| formula | symmetry | system | method | remark | result | expt. |
|---|---|---|---|---|---|---|
| Cu9Ag | #47 | - | r²SCAN | - | dNN(Cu–Cu) 2.51 Å; dNN(Ag–Ag) 2.61 Å | - |
| Cs2Rb2TeSe | #99 | - | r²SCAN+rVV10 | - | shortest Rb–Se distance 3.52 Å; shortest Rb–Te distance 3.63 Å; shortest Cs–Se distance 3.64 Å | - |
| cubic ZrO2 | #225 | - | DD-RSH-CAM with spin-orbit coupling | - | calculated energy gap 5.82 eV | band gap = 5.8 eV (cubic fluorite, indirect) |
| MoSiB4 | #71 | - | BEEF-vdW | - | atomic volume 8.8 Å^3/atom | - |
| CsLaCdS3 | #63 | - | AM05 | doubtful | harmonic mean of the directional hole effective masses 1.250 m_e | - |
| Cs3Np3SnS8 | #166 | - | r²SCAN+rVV10 | - | atomic volume 31.2 Å^3/atom | - |
| Nb3S2 | #62 | - | r²SCAN+rVV10 | - | bulk elastic modulus 177 GPa | - |
| orthorhombic MnAl6 | - | compare: mixture | GGA-PBEsol | - | V0 (PBEsol) 15.01 Å^3/atom; E_f (PBEsol) -0.162 eV atom⁻¹; highest PBEsol on-site magnetic moment 0.00 μB | formation enthalpy = -21.6 kcal/mol, or -0.134 eV/atom (298 K) |
| SrAlGeF | P4/nmm | - | r²SCAN | - | elastic stiffness C11 128 GPa; elastic stiffness C12 29.4 GPa; elastic stiffness C13 34.5 GPa; elastic stiffness C33 82.3 GPa; elastic stiffness C44 33.5 GPa; elastic stiffness C66 30.0 GPa | - |
| Pd5AgAs | P4/mmm | - | r²SCAN | - | As 4p PDOS per atom integrated over occupied states 3.3; centroid of the occupied As 4p PDOS (EF = 0) -5.30 eV | - |
| K2PbO3 | Cmc21 | - | r²SCAN | signs depend on the cell's orientation | d32 (SHG) -6.60 pm/V; d33 (SHG) 2.70 pm/V; d31 (SHG) 2.36 pm/V | - |
| B19 NbPt | - | shear strain of +5.4% between the [010] and [001] directions | SG4 | - | frequency of the lowest Γ-point optical mode (negative values denote imaginary frequencies) 90.39 cm^-1 | - |
| Ag2CO3 | #11 | - | r²SCAN | - | strongest infrared line wavenumber 1408 cm^-1; intensity of the strongest infrared line 1694 km/mol; total IR intensity 3494 km/mol; max. polar LO freq. 1497 cm^-1 | - |
| InRuO4 | #14 | evaluated at temperature T = 600 K | r²SCAN | - | third-order force as a percentage of the second-order force for classical thermal displacements 22; percent 4-phonon contribution to τ⁻¹ of heat-carrying phonons 10; wave-like tunneling share of κL in percent 9 | - |
| CrPTe3 | #12 | under biaxial strain of +1% in the (001) plane | rev-vdW-DF2 | - | average DOS within approximately ±0.2 eV of the Fermi level 0.372 states/eV per atom; spin polarization near the Fermi level -4.08 %; maximum atom-resolved spin moment 2.818 μB; elastic strain energy 1.605 meV atom⁻¹; mean biaxial stress (tension positive) 0.905 GPa | - |
| Cd3ZnSeTe3 | #156 | - | GGA-PBEsol | - | energy at which optical absorption first reaches 10 per micrometre 2.184 eV; spectral reflectance at 589 nm 29.64 %; refractive index n (λ = 589 nm) 3.332; imaginary part of the refractive index at 589 nm 0.419; refractive index n (λ = 193 nm) 1.420; imaginary part of the refractive index at 193 nm 2.178 | - |
| Ca8IrPd2 | Cm | - | r²SCAN | - | ⟨q_Bader⟩(Ca) 1.10 e; ⟨q_Bader⟩(Ir) -3.27 e; ⟨q_Bader⟩(Pd) -2.76 e | - |
| BaCaMgP2 | #36 | - | Boltzmann equation in r²SCAN+rVV10 | - | coherence fraction κC/(κP + κC) at 300 K from r2SCAN BTE calculations 4.11 %; κL,max/κL,min at 300 K (r2SCAN, BTE) 1.78; lattice thermal conductivity along the least conductive direction at 300 K (BTE, r2SCAN) 2.15 W/mK; average phonon broadening relative to mode frequency at 300 K from the BTE with the r2SCAN functional 1.57 %; average lattice thermal conductivity at 300 K (r2SCAN+rVV10) 2.89 W/mK | - |
| TiCo6Ni | #225 | - | r²SCAN | - | shear modulus 85 GPa; modulus of elasticity in tension 222 GPa | - |
| Zr31RuO64 | P-42m | - | HSE | - | calculated band gap including spin-orbit coupling 3.41 eV | - |
| InSb2S4F | #12 | holes | r²SCAN+SOC | - | thermoelectric power at 600 K and a carrier density of 1e+18 cm⁻³ 671 uV/K; thermoelectric power at 600 K and a carrier density of 1e+19 cm⁻³ 472 uV/K; thermoelectric power at 600 K and a carrier density of 1e+20 cm⁻³ 276 uV/K; thermoelectric power at 600 K and a carrier density of 1e+21 cm⁻³ 107 uV/K | - |
| La3Ni | #62 | - | r²SCAN | - | cohesive energy per atom 4.28 eV atom⁻¹ | - |
| palmierite-type Ba3Nb2O8 | R-3m | +0.5% biaxial strain in the (0001) plane | GGA-PBEsol | - | atomic volume 17.1 Å^3/atom | unstrained Ba3Nb2O8 (R-3m): volume = 17.29 Å³/atom (diffraction) |
| ZnTe(110) [F-43m] on a MnPS3(001) [C2/m] substrate | - | - | r²SCAN+rVV10 | - | interfacial work of separation 0.182 J/m^2; shortest interfacial contact distance 3.73 Å; interface dipole potential step ΔV 0.0426 eV | - |
| Ag5Te3 | #140 | - | r²SCAN+rVV10 | - | CIELAB lightness 71; CIE a* -1; CIELAB b* (+ yellow, − blue) -1; metric chroma C*ab 1 | - |
| amorphous Si55La26Zr19 oxynitride with 35% N | - | - | r²SCAN+rVV10 | a learned potential made the glass | Cahill-Watson-Pohl minimum thermal conductivity at T = 300 K 1.0 W/mK; Cahill-Pohl minimum thermal conductivity at high temperature 1.1 W/mK; longitudinal sound velocity 5.77 km s⁻¹; shear sound velocity 3.02 km s⁻¹ | - |
| ScZrN2 | #123 | - | r²SCAN | - | g(EF) 0.21 per eV per atom | - |
| GeS2 | #43 | uniaxial strain ∥ [010]: +1.6%, transverse dimensions constant | r²SCAN | - | elastic strain energy 1.326 meV atom⁻¹; uniaxial tensile stress (negative in compression) 0.916 GPa | - |
| MgPd3 | Pmmn | - | r²SCAN | - | Vzz at the Mg nucleus -0.05 ×10²¹ V/m²; η of the EFG at Mg 0.85; Mg quadrupolar coupling constant CQ (absolute value) 0.262 MHz; highest-frequency Mg NQR line 0.071 MHz | - |
| Y10Os2Br15 | #2 | - | r²SCAN+rVV10 | - | volume magnetization μ0M 0.014 T; spin polarization P at the Fermi energy -6 % | - |
| TiN(001) in contact with cubic perovskite-structured SrVO3(110) | - | - | r²SCAN+rVV10 | this method failed its lab check | interfacial work of separation 1.32 J/m^2; adhesion work (no more than twice the surface energy of the metal) 1.32 J/m^2; wetting angle θ 105 ° | - |
| NiCN2 | #166 | - | revPBE0 | - | calculated energy gap 3.94 eV | - |